Computed values

## rock-salt neodymium antimonide, electron transport
HSE results
Seebeck coefficient at 600 K (doping 1e+18 per cm³): -7 μV/K
Seebeck coefficient at 600 K (doping 1e+19 per cm³): -7 μV/K
Seebeck coefficient at 600 K (doping 1e+20 per cm³): -8 μV/K
Seebeck coefficient at 600 K (doping 1e+21 per cm³): -18 μV/K

## Ti2VPtN (titanium vanadium platinum nitride) in P4/mmm, -1.5% biaxial strain parallel to (110)
vdW-DF-C09 results
volume: 12.6 Å³ per atom

## C14 Re2Nd
r²SCAN results
shear modulus: 21.9 GPa
Young's modulus: 63.3 GPa
Poisson ratio: 0.45
density: 14.7 g/cm³
hydrostatic bulk modulus: 195 GPa
universal anisotropy index: 1.6

## cadmium metasilicate in R-3, fixed ZnSiO3 cell
HSE results
calculated smallest direct gap: 5.645 eV
experiment: unstrained CdSiO3 (P21/c): band gap 5.1 eV (powder, 10 K, synchrotron UV-VUV luminescence excitation edge)

## Zr2AuB2 in Cmmm
r²SCAN results
nearest neighbours (B–B): 1.72 Å
nearest neighbours (Zr–B): 2.46 Å
nearest neighbours (Au–B): 2.99 Å

## Sc2RuCo intermetallic in Fm-3m, (110) surface plane, film thickness 8.8 Å
WC results
remark: doubtful: it includes the strain energy of another functional's geometry
surface energy: 2.09 J/m²

## Sr2TiNbO6 (strontium titanium niobium oxide) in C2/m
r2SCAN+U results
volume: 12.5 Å³ per atom

## ordered TlBr0.5Cl0.5 in P4/mmm
r2SCAN+rVV10 results
hole mass (in the ab plane): 0.35 m_e
hole mass (along c): 0.66 m_e

## ordered Hg0.5Zn0.5Te in P3m1
Stillinger-Weber (force field) results
lowest optical phonon at the zone centre (negative if imaginary): 28.98 cm⁻¹

## Li3BN2 in P21/c, Si on B's site
r2SCAN with HSE06 band edges results
transition level above valence band (+1/-1): 2.81 eV
transition level below conduction band (+1/-1): 1.90 eV
transition level above valence band (-1/-2): 4.65 eV
transition level below conduction band (-1/-2): 0.06 eV

## SrGa2Cl8 in P2/c
r2SCAN+rVV10 results
calculated band gap: 4.78 eV

## SiGe (110) covered by ScGe
r2SCAN with HSE06 band edges results
electron barrier: 0.65 eV
hole barrier: 0.39 eV